Computed values

## CdZn2S3 (Cc)
DFT (PBEsol) results
cell volume per atom: 20.9 Å³ per atom

## Ti3InN(110) on a LaYO3(100) substrate
r2SCAN+rVV10 results
remark: this method failed a lab check: work of separation
work of separation W_sep: 2.32 J m⁻²

## PdAuRe2N4 (Pmm2)
DFT (r2SCAN) results
elastic shear modulus: 129 GPa
Young's modulus E: 335 GPa

## Co3Ag2Cu2 (Cm), at 5 GPa
DFT (PBEsol) results
longest Cu bond length in the first coordination shell: 3.415 Å
volume change: -3.046 %

## KSbS3 (P21)
r2SCAN + SOC results
spin-orbit-induced spin splitting in the valence band: 0.00 meV
spin-splitting parameter α of the valence band: 0.14 eV Å
spin-orbit-induced spin splitting in the conduction band: 75 meV
conduction-band spin-splitting coefficient α: 0.76 eV Å

## Mn3Al2Ge (Cmmm)
DFT (r2SCAN) results
total magnetic moment per atom: 0.00 μB per atom

## CaLa2Au (Cmcm)
DFT (r2SCAN) results
elastic shear modulus: 13.2 GPa
Young's modulus E: 34.7 GPa
Poisson's ratio σ: 0.31
ρ: 6.51 g/cm3
bulk modulus (K): 29.9 GPa
universal anisotropy: 1.9

## Y4Hf3O12 (P-1), Dy at the Y position (Dy_Y), site 2i at 0.19 0.39 0.68, in the growth that favours it most
r2SCAN with HSE06 band edges results
remark: further charges may be stable
formation energy (EF = Eg/2): 0.12 eV

## Bi2In4S9 (P-3c1), H in an interstitial position (H_i), in the growth that favours it most
r2SCAN with HSE06 band edges results
E_form at the VBM (q = +1): -0.12 eV
E_form at the VBM (q = -1): 2.96 eV

## Ta(110) on an AlSb(110) substrate
r2SCAN+rVV10 results
remark: this method failed a lab check: work of separation
work of separation W_sep: 2.50 J m⁻²

## La3Os2O10 (C2/m)
DFT (r2SCAN) results
cell volume per atom: 13.2 Å³ per atom
experiment: volume 13.17 Å³/atom (diffraction)

## YMgPd (P-62m), (0001) surface plane, Y3Pd-terminated, with Mg3Pd2 beneath
DFT (r2SCAN) results
E_vac − EF: 3.16 eV